Calculated properties

KLiZrSe3 [P2_1/m] | r²SCAN+rVV10 | n(K 3p) per atom summed over filled states: 6.0 | band center ε_3p − E_VBM of occupied K states: -13.38 eV | n(Zr 4d) per atom summed over filled states: 2.6 | n(Se 4p) per atom summed over filled states: 4.9 | band center ε_4p − E_VBM of occupied Se states: -1.89 eV
Ca2SnO4 [Pbam], Al_Sn | r²SCAN with HSE06 band edges | charge-state transition level (+/2+) referenced to the VBM: 0.61 eV | charge-state transition level (+/2+) under the CBM: 3.89 eV | charge-state transition level (0/+) referenced to the VBM: 0.89 eV | charge-state transition level (0/+) under the CBM: 3.61 eV
As8Te3 [R-3m], at 1 GPa | r²SCAN+D3(BJ) (remark: doubtful: the k-mesh, or the interpolation on it, may be too coarse) | density of states N(E) averaged over approximately EF ± 0.4 eV: 0.200 states/eV per atom
K2NaCrBr6 [P2_1/c] | r²SCAN+U+rVV10 | ΔE_hull: 4 meV/atom | density: 3.63 g cm⁻³
C20H36Cl2CuN12O8 [P-1] | r²SCAN+rVV10 shifted to the HSE06 gap | E_onset (direct absorption, α = 1/μm): 5.03 eV | computed optical absorption onset relative to Eg: 1.43 eV | E_onset (direct absorption, α = 10/μm): 5.37 eV | direct contribution to the absorption coefficient at 589 nm: 0.00 per μm | ideal solar cell efficiency η (thickness L = 0.5 μm, direct absorption): 0.2 %
TaHfW4Mo2 [P-4m2] | PET-MAD-S 1.6 (machine-learned potential) | bulk modulus K: 198 GPa
Tl3Sm2TbS6 [C2/m] | r²SCAN+rVV10 | out-of-plane hole effective mass (⊥ ab): 0.21 m₀ | hole eff. mass (b direction): 0.55 m₀ | hole effective mass along a: 0.55 m₀
Hf3Te2 [I4/mmm], at 300 K | r²SCAN+rVV10 | median phonon MFP for thermal transport: 39 nm | median phonon group velocity (heat-carrying modes): 1.9 km/s | median relaxation time τ of the heat carriers: 17 ps
KSeBr3 [P2_1/m] | HSE | computed smallest direct gap: 2.89 eV | computed Eg (with SOC): 2.74 eV
W2MoTe4Se2 [P3m1] | r²SCAN+rVV10 shifted to the HSE06 gap | computed optical absorption onset relative to Eg: 0.94 eV | E_onset (direct absorption, α = 10/μm): 1.67 eV | direct contribution to the absorption coefficient at 589 nm: 23 per μm | ideal solar cell efficiency η (thickness L = 0.5 μm, direct absorption): 4.9 %
tetragonal TlInSe2, on the r2SCAN+rVV10 structure | G₀W₀@PBE | computed Eg: 1.36 eV [observed: band gap 1.18 eV (300 K, optical absorption edge)]
P63/mmc InGaO3(0001) on Pnma Mg2SiO4(100) | r²SCAN+rVV10 | W_sep: 0.82 J/m² | minimum atom–atom distance between film and substrate: 1.92 angstrom | dipole-induced potential shift at the interface: -0.27 eV
MgAl2TeO6 [C2/c], at 600 K | r²SCAN | κL,a: 4.6 W/(m·K) | b-axis lattice thermal conductivity: 3.8 W/(m·K) | phonon thermal conductivity parallel to c: 5.7 W/(m·K)
Ba2InPO6 [Fm-3m] | SevenNet-0 (machine-learned potential) | frequency of the lowest Γ-point optical mode (negative values denote imaginary frequencies): 123.1 cm^-1
Mg6FeVO8 [Cmmm] | r²SCAN+U shifted to the HSE06 gap | zero-frequency electronic refractive index: 1.83 | high-frequency dielectric constant ε∞: 3.35 | index of refraction at 589 nm: 1.86 | optical birefringence (λ → ∞): 0.018 | birefringence at 589 nm: 0.020 | E_onset (direct absorption, α = 1/μm): 2.91 eV
RaAlInTe4 [I222], -1.2% uniaxial strain along [100] | GGA-PBEsol | frequency of the lowest Γ-point optical mode (negative values denote imaginary frequencies): 20.11 cm^-1